Simulation summary

According to r²SCAN, Mg4AgAu3 in R-3m has an avg. Bader charge (Mg) of 1.61 e, an avg. Bader charge (Ag) of -0.97 e and an avg. Bader charge (Au) of -1.82 e.
According to r²SCAN, KBS2 (potassium metathioborate) in R-3c has a volumetric mass density of 1.90 g/cc, an E_compound − E_competing phases of -52 meV/atom and an E_coh of 4.25 eV atom⁻¹.
At the r²SCAN level, TiIr2Cu in P4/mmm shows a mean Bader basin volume V_Bader of Ti of 8.5 Å³, a mean Bader basin volume V_Bader of Ir of 17.8 Å³ and a mean Bader basin volume V_Bader of Cu of 10.6 Å³.
According to HSE06+D3, In2SSe2 in R-3m has a computed bandgap of 1.0 eV.
At the r²SCAN level, ZnRu2O6 in P321 (at 300 K) shows a phonon thermal conductivity in the a direction inside one 100 nm grain of 5.2 W m-1 K-1, a lattice contribution to the thermal conductivity along b within one grain of size 100 nm of 5.2 W m-1 K-1 and an intragranular κ_lat along the c axis (grain size 100 nm) of 6.9 W m-1 K-1.
According to HSE06, La6TcO12 in R-3 has a computed smallest direct gap of 1.67 eV.
At the r²SCAN level, Fr4ZnAs2 in R-3m (remark: without LO-TO splitting) shows a highest optical phonon frequency at Γ of 321 1/cm.
According to r²SCAN, Fe3Co2Pt4 in C2/m has a stiffness matrix element C46 of 13.9 GPa.
At the HSE06 level, ZrFe3Co2 in Imm2 shows a volume per atom of 14 A^3/atom.
At the r²SCAN level, the (10-11) surface of 6H-BaTcO3 (remark: on (10−11), next to Tc) shows a dissociative chemisorption energy of H2 with fragments on neighbouring sites at the r²SCAN level of -0.44 eV.
At the LAK level, HfTiTa2Si8 in P2 (+6.75% shear strain between [001] and [010]) shows a density of electronic states g(E) within roughly 0.4 eV on either side of the Fermi level of 0.247 states/eV per atom.
According to LDA, Sc8Zr2ZnHg in I4/mmm (remark: doubtful: it includes the strain energy of another functional's geometry) has an enthalpy of mixing ΔH_mix from the P4/mmm end members Sc4ZrZn and Sc4ZrHg of 5.796 meV/atom.
According to r²SCAN, YAuAl in Pnma has a dν/dP of the highest-wavenumber mode of 4.3 cm-1/GPa, a mode Grüneisen parameter γ(ω_max) of 1.43, a minimum mode Grüneisen parameter for frequencies at or above 50 cm-1 of 1.3 and a volumetric elastic modulus of 101 GPa.
According to r²SCAN, Cu6Se2S in C2/m has a plasma frequency ωp of 0.77 eV, an rms electron group velocity at EF of 1.81 ×10⁵ m/s, a ρ0λ product of 167 ×10⁻¹⁶ Ω m², a lowest plasma frequency ωp of 0.39 eV, a maximum plasma frequency of 1.16 eV and a resistivity scaling figure of merit ρλ for the best axis of 77.4 ×10⁻¹⁶ Ω m².
At the r2SCAN+rVV10 level, MnGeOSe in P4/nmm shows a mean Bader basin volume V_Bader of Mn of 12.1 Å³, a mean Bader basin volume V_Bader of Ge of 22.4 Å³, a mean Bader basin volume V_Bader of O of 20.4 Å³ and a mean Bader basin volume V_Bader of Se of 29.3 Å³.
At the HSE06 level, the (11-20) surface of hexagonal K2SiF6 in P63mc (ending in 2 F over K2SiF2, from the bulk band edges) shows a surface ionisation energy of 10.2 eV.
According to r2SCAN+U shifted to the HSE06 gap, LuCoO2 in R-3m has a no(589 nm) of 3.18 and a refractive index along the c axis at 589 nm of 2.20.
According to PBEsol, Co6PtGe4 in P3m1 has an elastic tensor component C13 of 136.7 GPa, an elastic tensor component C33 of 224.0 GPa, an elastic tensor component C44 of 36.37 GPa, a largest atomic spin magnetic moment of 1.384 Bohr magnetons, a Hill-averaged Poisson ratio of 0.390 and a polycrystalline P-wave velocity of 4.956 km s⁻¹.
At the optB88-vdW level, In2Al4As3PSb2 in C2 (remark: doubtful: it includes the strain energy of another functional's geometry) shows a ΔEf of -0.3 eV atom⁻¹.
At the HSE06 level, LiHgSBr in Pmma shows a computed bandgap of 3.8 eV.
According to HSE06 with spin–orbit coupling, ZnMgS (Zn content 31.25%)/MgS, strained to GaAs (001) has a band offset CBM(MgS) − CBM(Zn0.3125Mg0.6875S) of 0.204 eV, a band offset VBM(Zn0.3125Mg0.6875S) − VBM(MgS) of 0.397 eV, a computed bandgap of Zn0.3125Mg0.6875S of 3.933 eV and a computed bandgap of MgS of 4.534 eV.
At the r²SCAN level, Zr5Sb3 in P63/mcm shows an electric field gradient (EFG) Vzz at antimony nuclei of 8.08 ×10²¹ V/m², an asymmetry parameter η of the Sb EFG tensor of 0.87, a size of the Sb NMR quadrupolar coupling CQ of 106 MHz and a frequency of the uppermost Sb NQR line of 28.7 MHz.
According to r²SCAN, the (10-1) surface of CaS3O10 in P21/c (ending in half a plane of O over half a plane of O, O, S3O2, CaO4, 2 O, CaO4, S3O2, O and 2 O) has an occupied surface-state energy relative to the VBM of 0.39 eV and a mean in-plane tensile surface stress of 0.6 N/m.
In the lab, La3LuSe6 (Pnnm) shows a = 14.62, b = 17.574, c = 4.154 Å (single crystal, 193 K, single-crystal X-ray diffraction, on the paper's own axes). At the PBEsol level, La3LuSe6 in Pnnm shows a lattice parameter a of 14.534 Å, a lattice constant b of 17.471 Å and a lattice constant c of 4.133 Å.